First-principles data

Q: What does r2SCAN+rVV10 give for triclinic Bi8B27O36F9 (P1, triclinic) (no spin)?
A: The mean atomic volume is 13 Å³/atom.

Task: estimate the r2SCAN, from the Fermi surface result for orthorhombic Cs2Au2Cd (Immm, orthorhombic).
Answer: mean plasma energy ħω_p 3.98 eV

Task: estimate the HSEsol result for monoclinic BaCu2ThTe4 (Cm, monoclinic).
Answer: ΔEf -1.1 eV/atom

As measured, CaSe (Fm-3m) at ambient pressure has a highest zone-centre phonon of 168 cm⁻¹ (single crystal, infrared reflection).
Task: estimate the DFT (PBEsol) result for B1 CaSe (at 2 GPa) (remark: without LO-TO splitting).
Answer: highest phonon wavenumber at q = 0 (without LO–TO splitting) 196 cm-1

Experiment gives Fe2O3 (hematite, R-3c) a band gap of 2.2 eV.
Q: What does PBEsol+DMFT at 600 K with no U on the anions, paramagnetic give for alpha-Fe2O3 (R-3c, rhombohedral) (double counting: following, kelvin: 600)?
A: The DMFT gap in the paramagnetic phase is 2.9 eV, the largest long-lived local moment along one axis in paramagnetic DMFT is 4.6 μB and the largest single-axis instantaneous local moment from dynamical mean-field theory is 4.64 μB.

Q: What does PBEsol+DMFT at 600 K with a fixed double counting, paramagnetic give for Fe4HgSb12 (Im-3) (double counting: fixed, kelvin: 600)?
A: The DMFT gap in the paramagnetic phase is 0.0 eV, the DMFT mass renormalization is 2.0, the γ_DMFT per f.u. is 163.7 mJ/(mol K²), the largest long-lived local moment along one axis in paramagnetic DMFT is 1.1 μB and the largest single-axis instantaneous local moment from dynamical mean-field theory is 1.90 μB.

Experiment gives RbClO4 (Pnma) a density of 3.01 g/cm³.
Task: estimate the DFT (r2SCAN) result for monoclinic RbClO4 (C2/m, monoclinic).
Answer: density 3.16 g/cm³, E_hull (compound itself excluded from the hull) 46 meV per atom and energy of cohesion 2.92 eV/atom

Task: estimate the VASP (PBEsol with hybrid band edges) result for MoSe2, doped with 10^18.5 cm⁻³ Nb, grown at 1100 °C with anion share 0.9 and 10^−2.5 bar of hydrogen.
Answer: base-10 logarithm of the hole concentration per cm³ 17.67, log10 of the compensating charge density in cm⁻³ 15.25 and dopant chemical potential relative to saturation -1.07 eV

Task: estimate the DFT (PBEsol) result for trigonal In2AlN3 (P-3m1, trigonal) (remark: without LO-TO splitting).
Answer: highest phonon wavenumber at q = 0 (without LO–TO splitting) 605 cm-1

In the lab, MnCrF5 (orthorhombic) shows a density of 3.73 g/cm³ (X-ray density).
Task: estimate the DFT (PBE) result for monoclinic MnCrF5 (C2/c, monoclinic).
Answer: density 3.59 g/cm³, E_hull (compound itself excluded from the hull) 6 meV per atom and energy of cohesion 4.48 eV/atom

Task: estimate the DFT (r2SCAN) result for Cd3ZnGe4O12 (I41/a).
Answer: density 6.40 g/cm³, E_hull (compound itself excluded from the hull) 3 meV per atom and energy of cohesion 4.39 eV/atom

Q: What does DFT (r2SCAN) give for trigonal MoN2H (P3m1, trigonal)?
A: The ΔEf is -0.3 eV/atom.

Q: What does SevenNet-0 (machine-learned potential) give for TiTaCu2 (P-6m2)?
A: The ΔEf is 0.2 eV/atom.

Q: What does DFT (r2SCAN) give for HfRe6B3 (P63mc)?
A: The mean atomic volume is 12 Å³/atom.

Task: estimate the PBEsol+DMFT at 600 K, paramagnetic result for cubic spinel LiRh2O4 (double counting: following, kelvin: 600).
Answer: DMFT gap in the paramagnetic phase 0.0 eV, DMFT mass renormalization 1.4, γ_DMFT per f.u. 29.6 mJ/(mol K²), largest long-lived local moment along one axis in paramagnetic DMFT 0.3 μB and largest single-axis instantaneous local moment from dynamical mean-field theory 1.22 μB

Task: estimate the mBJ result for tetragonal Bi2OS2 (P4/nmm, tetragonal).
Answer: calculated mBJ band gap indirectness (E_dir − Eg) 0.00 eV

Q: What does DFT (r2SCAN) give for L12 TaRh3?
A: The ΔEf is -0.6 eV/atom.

Experiment gives ZrO2 (P21/c) a smallest direct gap of 5.3 eV (monoclinic, electron energy loss spectroscopy).
Task: estimate the hybrid DFT (HSE06) result for monoclinic ZrO2.
Answer: calculated direct band gap 5.26 eV

Q: What does DFT (r2SCAN) give for WC-type RuB?
A: The e-ph-limited resistivity at room temperature, minimised over current direction is 4.98 μΩ cm, the resistivity anisotropy ρ_max/ρ_min is 3.69, the phonon-limited resistivity at 77 K from the Ziman formula (r2SCAN) is 0.42 μΩ cm, the temperature coefficient of the phonon-limited resistivity at room temperature in r2SCAN is 0.445 % per K, the Drude momentum relaxation time at room temperature calculated with r²SCAN is 20.8 fs and the ħω_p (r²SCAN) is 5.98 eV.

Q: What does a learned potential give for tetragonal NaYCu2O4 (P4/mmm, tetragonal) (pair: Na Y)?
A: The minimum energy cost of exchanging two atoms (MLIP) is 0.86 eV and the ΔE of the lowest-energy competing ordering in a small cell (machine-learning potential) is 8 meV per atom.

Task: estimate the DFT (r2SCAN) result for orthorhombic LuPdGa2 (Cmcm, orthorhombic).
Answer: ⟨σ_abs⟩/V over the 700–1350 nm band for a small sphere in H₂O 5.6 μm² per μm³ and ⟨σ_abs⟩/V over the 400–700 nm band for a small sphere in H₂O 17.4 μm² per μm³

Q: What does DFT (PBEsol) give for cubic Ga4As3P (P-43m, cubic)?
A: The bulk modulus B0 is 73 GPa.

Q: What does r2SCAN+U give for tetragonal CoAsO4 (I41md, tetragonal)?
A: The bulk modulus B0 is 246 GPa.

Task: estimate the r2SCAN+rVV10 result for monoclinic Sn6TaOF15 (Cc, monoclinic).
Answer: calculated energy gap 3.7 eV